Formula, Space group, Case, Method, Remark, Result, lab value
Sr₃CaO₄, Pm-3m, N interstitial defect, "r²SCAN, against HSE06's band edges", -, "EC − ED 3.07 eV; acceptor CTL w.r.t. VBM 2.31 eV; ionization energy of the deepest defect level, measured from the nearer band edge 2.31 eV", -
Fe2Cr3O12, P21/c, -, r²SCAN+U, -, "hole effective mass at 6° from the a* axis 27 m₀; m*h,b 30 m₀; effective mass of holes at 6° to the c-axis 47 m₀", -
Tb₄Ni₁₃C₄, Cmmm, -, r2SCAN, -, 400–700 nm absorption cross section per volume of a sphere in water in the small-particle limit 17 μm²/μm³; 700–1350 nm absorption cross section per volume of a sphere in water in the small-particle limit 5.7 μm²/μm³, -
NaSbTe2, P4mm, -, HSE06, -, computed band-gap energy 0.31 eV, "NaSbTe2 (alloy, Fm-3m): band gap 0.47 eV"
Fe3Ni2CuSi12, P4/mmm, -, r2SCAN, -, bulk elastic modulus 177 GPa, -
Y3Co2, Cmmm, -, r2SCAN, -, ρ × λ (worst axis) 55.4 ×10⁻¹⁶ Ω m², -
Bi₂TeS₂, R3m, -, r²SCAN+rVV10, -, average on-site IFC (Bi) 89 N/m; average on-site IFC (Te) 91 N/m; average on-site IFC (S) 64 N/m, -
HgPbSe₂, Pmc2₁, -, PBEsol, -, E_f -0.25 eV atom⁻¹, -
AgNb₃O₈, Ibam, -, r2SCAN, -, cell volume per atom 11.2 A^3/atom, volume 11.16 Å³/atom (diffraction)
SeBr₂Cl₃F₆, C2/m, -, r²SCAN+rVV10, -, ⟨q_Bader⟩(Se) 3.50 e; ⟨q_Bader⟩(Br) 0.27 e; ⟨q_Bader⟩(Cl) -0.16 e; ⟨q_Bader⟩(F) -0.59 e, -
Ca2NiZn3Ga4, P-4m2, -, r2SCAN, -, elastic shear modulus 30.3 GPa; E-modulus 79.6 GPa; Poisson's ratio 0.31; mass density 5.60 g/cm^3; bulk modulus (K) 70.2 GPa; universal elastic anisotropy index 0.30, -
TiNi4Ga, C2/m, -, PBEsol, -, cell volume per atom 11.6 A^3/atom, -
BaSn₂O₃, C2/c, p-type conduction, r²SCAN+SOC, -, 600 K Seebeck coefficient when doped to 1e+18 carriers per cubic centimeter 628 uV/K; 600 K Seebeck coefficient when doped to 1e+19 carriers per cubic centimeter 429 uV/K; 600 K Seebeck coefficient when doped to 1e+20 carriers per cubic centimeter 234 uV/K; 600 K Seebeck coefficient when doped to 1e+21 carriers per cubic centimeter 70 uV/K, -
KLa₂NbO₆, C2/m, "biaxial ε∥ = -1.5%, (010) plane", PET-OMat-S (machine-learned potential), -, softest optical mode frequency at q = 0 (negative if unstable) 92.12 cm^-1, -
Ti₅CrFe₄, P4/mmm, -, r2SCAN, -, N_3d(EF) of Ti in states/(eV·Ti atom) 0.36; N_3d(EF) of Cr in states/(eV·Cr atom) 0.85; N_3d(EF) of Fe in states/(eV·Fe atom) 0.19, -
PtCu₂Al, I-4m2, -, r2SCAN, without LO-TO splitting, highest phonon wavenumber at q = 0 (without LO–TO splitting) 288 cm^-1, -
Sr₂Mn₃Sb₂O₂, I4/mmm, -, r2SCAN, -, bare plasma frequency ωpl 1.22 eV; RMS Fermi velocity 2.15 ×10⁵ m/s; electrical resistivity times electron MFP 94.4 ×10⁻¹⁶ Ω m²; minimum plasma frequency 0.19 eV; Drude plasma energy (maximum over directions) 1.49 eV; ρ × λ (best axis) 64.1 ×10⁻¹⁶ Ω m², -
SrFeZnGa₂, P4/mmm, -, r2SCAN, -, real part of the dielectric constant at a wavelength of 633 nm 8.3; dielectric loss factor ε″ at 633 nm wavelength 27, -
Ca₃ZnIn, Cmcm, -, r2SCAN, -, reflectivity (450 nm) 50 %; reflectivity (550 nm) 54 %; reflectivity (633 nm) 71 %; reflectivity (650 nm) 72 %, -
SrZnAsF, P4/nmm, -, PET-OMAD-S (machine-learned potential), -, cell volume per atom 18.7 A^3/atom, -
BaLa2Ni9, R-3m, -, r2SCAN, -, bare plasma frequency ωpl 2.23 eV; RMS Fermi velocity 2.24 ×10⁵ m/s; electrical resistivity times electron MFP 24.3 ×10⁻¹⁶ Ω m²; minimum plasma frequency 1.76 eV; Drude plasma energy (maximum over directions) 2.43 eV; ρ × λ (best axis) 21.5 ×10⁻¹⁶ Ω m², -
Pu₂Ir₃Rh₃B₄, P6/mmm, (1+1) SL, HISS, -, computed band-gap energy 0.00 eV, -
Cs₃In₂I₅Br₂, I4/mmm, -, r²SCAN+rVV10, -, E_f -1.26 eV atom⁻¹, -
Sc₇Rh₂Te₂, Imm2, -, PBEsol, -, E_f -0.84 eV atom⁻¹, -
V5P3N, P63/mcm, -, r2SCAN, -, largest magnetic moment from the spin density integrated over an atomic sphere 0.48 μB; total energy of the lowest non-AM ordering minus that of the lowest AM ordering -0.3 meV per magnetic atom, -
Y3RuGa3Sn2, P-62m, -, r2SCAN, -, ⟨q_Bader⟩(Y) 1.61 e; ⟨q_Bader⟩(Ru) -1.28 e; ⟨q_Bader⟩(Ga) -0.20 e; ⟨q_Bader⟩(Sn) -1.48 e, -
Ba₃InGe, Fmmm, -, r2SCAN, -, ⟨q_Bader⟩(Ba) 1.08 e; ⟨q_Bader⟩(In) -1.43 e; ⟨q_Bader⟩(Ge) -1.81 e, -
RbAuAl₂Te₄, I4₁/acd, -, r2SCAN, -, E_f -0.59 eV atom⁻¹, -
Li₃ZnGa, P2₁/m, -, r2SCAN, -, "energy width ΔE of the hyperbolic window 0.00 eV; mean ε2 over 800–2500 nm (interband only, no Drude term) 23", -
Fe₂P₂O₇, P-1, -, r²SCAN+U shifted to the HSE06 gap, -, refractive index in the long-wavelength limit 1.72; clamped-ion dielectric permittivity ε(∞) 2.98; optical constant n at 589 nm 1.74; long-wavelength refractive-index anisotropy 0.029; birefringence at a wavelength of 589 nm 0.032; Vd 55, -
CsIF, I4/mmm, lattice parameters set to CsBrF values, PBEsol, -, computed minimum direct band gap 2.403 eV, -
Cs₃GeF₇, P4/mbm, conduction-band electrons, r²SCAN+SOC, -, 600 K Seebeck coefficient when doped to 1e+18 carriers per cubic centimeter -508 uV/K; 600 K Seebeck coefficient when doped to 1e+19 carriers per cubic centimeter -312 uV/K; 600 K Seebeck coefficient when doped to 1e+20 carriers per cubic centimeter -135 uV/K, -